Cu3 Ni2 Pt1 (R-3m, #166)
functional: MACE-MPA-0 (machine-learned potential)
remark: without LO-TO splitting
highest zone-center phonon: 249 cm⁻¹

P2TeS6 (R3)
functional: r²SCAN+rVV10
remark: without LO-TO splitting
highest zone-center phonon: 568 cm⁻¹

S2 Sn1 (Fd-3m, #227)
functional: PET-OMAD-S (machine-learned potential)
remark: without LO-TO splitting
highest zone-center phonon: 314 cm⁻¹
measured: S2 Sn1 (P-3m1): highest zone-centre phonon = 339 cm⁻¹ (single crystal, room-temperature far-infrared reflectivity)